First-principles data

Fe1 Ru1 Sb2 V2 (Pm) was studied in DFT-r2SCAN, where its nearest neighbours (V–Fe) equals 2.48 Å, its nearest neighbours (Fe–Sb) equals 2.51 Å, its nearest neighbours (V–Ru) equals 2.56 Å and its nearest neighbours (Ru–Sb) equals 2.59 Å.
Within r2SCAN+SOC, holes in Ba2MgB6O12 (R-3) is found to have a Seebeck coefficient at 900 K (doping 1e+18 per cm³) of 800 μV/K, a Seebeck coefficient at 900 K (doping 1e+19 per cm³) of 602 μV/K, a Seebeck coefficient at 900 K (doping 1e+20 per cm³) of 403 μV/K and a Seebeck coefficient at 900 K (doping 1e+21 per cm³) of 203 μV/K.
Within r2SCAN+rVV10, CdInBr3 (Pnma) is found to have an electron density of states mass of 1.7 m_e, an effective density of conduction states at 300 K of 5.7e+19 per cm³, a distance to the next conduction band of 0.00 eV, a hole mass of 1.3 m_e, a hole density of states mass of 2.3 m_e and an effective density of valence states at 300 K of 8.5e+19 per cm³.
Within DFT-HSE06, NaLiP2O6 (C2/c) is found to have a calculated least direct gap of 7.80 eV and a calculated band gap with spin-orbit coupling of 7.66 eV.
P1 Rb1 Se3 Te1 (C2/m) was studied in r2SCAN+rVV10, where its field gradient Vzz (Rb) equals -2.75 ×10²¹ V/m², its field gradient's asymmetry (Rb) equals 0.33, its quadrupole coupling size (Rb) equals 8.88 MHz, its highest NQR line (Rb) equals 4.52 MHz, its field gradient Vzz (P) equals -1.85 ×10²¹ V/m² and its field gradient's asymmetry (P) equals 0.40.
Within DFT (LDA), cubic GeTe (Fm$\bar{3}$m) is found to have a volume of 25 Å³ per atom. Measurements on it find a volume of 27.27 Å³/atom (diffraction).
YZrNi4 (F-43m) was studied in DFT-r2SCAN, where its wavelength (dip in reflectance) equals 450 nm and its reflectance (dip in reflectance) equals 54 %.
La3IrPt2Sn3 (P-62m) was studied in DFT-r2SCAN, where its calculated band gap equals 0.0 eV.